antifluorite sodium telluride, (001) biaxial strain, ε = -2.4% | GGA-PBE | atomic volume 32.0 Å³ per atom [experiment: unstrained Na2Te (Fm-3m): volume = 32.42 Å³/atom (diffraction)]
CdLuNi4 (No. 216) | r²SCAN | mass per unit volume 10.55 g/cc | ΔE vs. competing phases -41 meV/atom | E_coh per atom 4.34 eV per atom | electronic density of states at the Fermi level N(EF) 0.67 per eV per atom
WMoSe4 (P-6m2) | r2SCAN+D4 | smallest energy separation to the next band among states near the valence band maximum 0.19 eV | effective hole mass mh* along the direction of smallest mass 0.76 m0 | largest principal effective mass of holes 1.70 m0 | splitting between the top two valence bands at the VBM 0.73 eV | average effective mass of the heavier carrier 0.93 m0
B1 lead(II) telluride(110) surface, 18.6 Å slab | PET-OMat-S (machine-learned potential) | surface energy 0.22 J/m^2
BeCaGe (No. 129), compare: mixture | RPBE | volume calculated with the RPBE functional 19.44 Å³ per atom | formation energy computed using the RPBE functional -0.343 eV per atom
AlBNP (R3m) | GGA-PBEsol | ΔHf -0.82 eV per atom
ordered Sc0.5In0.5N (No. 123) | PET-OMat-S (machine-learned potential) (remark: doubtful) | Tr(κL)/3 at 300 K 12.51 W m-1 K-1 | in-plane (⊥ c) lattice thermal conductivity at 300 K 13.56 W m-1 K-1 | c-axis lattice thermal conductivity at 300 K 10.40 W m-1 K-1 | κl,avg (300 K, no isotope scattering) 12.52 W m-1 K-1
As2Au2CdCs2 (No. 12) | r²SCAN | net spin moment 0.00 μ_B/atom